SrCN2 (strontium cyanamide) (I4/mcm) by r2SCAN, of the electrons alone, at long wavelengths => refractive index (RI) 1.894, optical birefringence 0.224
Al2La3Ge2 (Immm) by DFT (r2SCAN) => mass density 5.57 g/cm3, energy above the convex hull of competing phases -3 meV/atom, cohesive energy (E_coh) 4.63 eV atom⁻¹, electronic DOS g(E_F) 0.40 per eV per atom
Li2O (lithium oxide) (Fm-3m) by DFT-PBEsol (remark: doubtful) => average lattice thermal conductivity at 300 K 19.19 W/m·K, orientation-averaged phonon thermal conductivity at 300 K for isotopically pure material 19.76 W/m·K
Cd3O2S (Cmc21) by hybrid DFT (HSE06) => E_form -0.9 eV atom⁻¹
AlH3 (R-3c), +2% biaxial strain in the (10-10) plane by DFT-PBE => computed lowest direct band-gap energy E_dir 1.563 eV [measured: unstrained AlH3 (R-3c): optical gap 3.72 eV (powder, UV-vis diffuse reflectance absorption edge)]
Hg impurity in a 10 nm Ga18In18N36 layer by HSE06 with charge correction => trap level above the valence band edge 0.7598 eV
Rh3Mn4Te4 (P-43m) by r2SCAN+rVV10 => mass density 7.79 g/cm3, cohesive energy (E_coh) 4.19 eV atom⁻¹, electronic DOS g(E_F) 0.37 per eV per atom
NiCaCl3 (Pm-3m) by DFT-PBEsol => average volume per atom 20 Å³/atom
CrSr2O3 (Immm), start: r²SCAN by spin-polarised G0W0@r2SCAN (with PBEsol+U's spin-orbit coupling added) => r2SCAN+G0W0 band gap with SOC 1.92 eV, exchange splitting of the conduction band edge from G0W0 on top of r2SCAN including spin-orbit coupling 0.00 eV
BaAgSeF (P4/nmm) by r2SCAN+rVV10 => mass density 6.48 g/cm3, energy above the convex hull of competing phases -64 meV/atom, cohesive energy (E_coh) 4.55 eV atom⁻¹
Hg2Sb3Cl (C2/c) by r2SCAN+rVV10 => computed bandgap 0.9 eV
AlIn3Sb3As (Pmmm), [100] axis strained uniaxially by +1.6% by SevenNet-0 (machine-learned potential) => total energy per atom referenced to zero strain 0.909 meV/atom, uniaxial stress (tension positive) 0.692 GPa
YRh6Si4 (P-6m2) by DFT (r2SCAN) => mass density 8.60 g/cm3, energy above the convex hull of competing phases -35 meV/atom, cohesive energy (E_coh) 6.09 eV atom⁻¹, electronic DOS g(E_F) 0.33 per eV per atom
YRbS2 (R-3m) by DFT (LDA) => elastic modulus C33 92.22 GPa, elastic modulus C44 33.01 GPa, VRH Poisson's ratio 0.248, longitudinal wave speed c_L in a polycrystal 4.917 km s⁻¹, aggregate shear-wave velocity V_S 2.846 km s⁻¹, θ_D^el 319.7 K
ZrHfC2 (P4/mmm) by DFT (LDA) => density of states within about 0.4 eV of the Fermi energy 0.152 states/eV per atom
AlRbCl4 (I41/a) by r2SCAN+rVV10 => E_form -2.1 eV atom⁻¹
Ru3Pt (Pmmm), in the unit cell of PtCu3 by DFT-PBEsol => electrical resistivity at 300 K 6 μΩ cm
MnCo4Cd (F-43m) by DFT (r2SCAN) => E_form 0.1 eV atom⁻¹
antifluorite potassium telluride, biaxially strained by -1% in the (001) plane by PBE+D3 (remark: doubtful) => directionally averaged hole effective mass (harmonic mean) 2.449 m_0
Bi2MnTe4 (R-3m), sheet, 1 ML by PBE+D3(BJ) => energy of cleavage 0.4 J m⁻²
Li2CsAs (Pmmn) by r2SCAN+rVV10 => E_form -0.7 eV atom⁻¹
GaBNP (P3m1) by DFT-PBEsol => directionally averaged hole effective mass (harmonic mean) 0.393 m_0, VRH shear modulus G 119.2 GPa, Young's modulus (Voigt–Reuss–Hill average) 288.9 GPa, elastic modulus C11 352.2 GPa, elastic modulus C12 79.92 GPa
Sn2ZnIr2Ti2 (I-42d) by DFT (r2SCAN) => magnetic moment 0.0 Bohr magnetons per atom
LiBiSe2 (R-3m) by r2SCAN, of the electrons alone, at long wavelengths => optical birefringence 0.573, refractive index (RI) 3.276
HfRa2O4 (I4/mmm) by DFT (r2SCAN) => computed smallest direct gap 4.00 eV
ThCrSe3 (Pnma) by hybrid DFT (HSE06) => computed bandgap 1.6 eV
CrSI (Pmmn) by r2SCAN+rVV10 (remark: the magnetic order is undecided) => largest site-resolved magnetic moment 2.80 μB, magnetic polarization J 0.46 T, energy gain of the FM state over the most stable alternative spin configuration 0.0 meV per magnetic atom
In2AlP3 (I-4m2) by HSE06@PBE => computed bandgap 2.1 eV
MgBe2Br6 (C2/m) by rev-vdW-DF2 => computed bandgap 3.7 eV
WOF2 (Ima2) by r2SCAN+rVV10 => mass density 7.05 g/cm3, energy above the convex hull of competing phases 186 meV/atom, cohesive energy (E_coh) 5.58 eV atom⁻¹
KAuI4O12 (C2) by DFT (r2SCAN) => E_form -0.5 eV atom⁻¹
ZnCdGeS4 (I-4) by strained cells' levels (r2SCAN, without spin-orbit coupling) => hole deformation potential 1.1 eV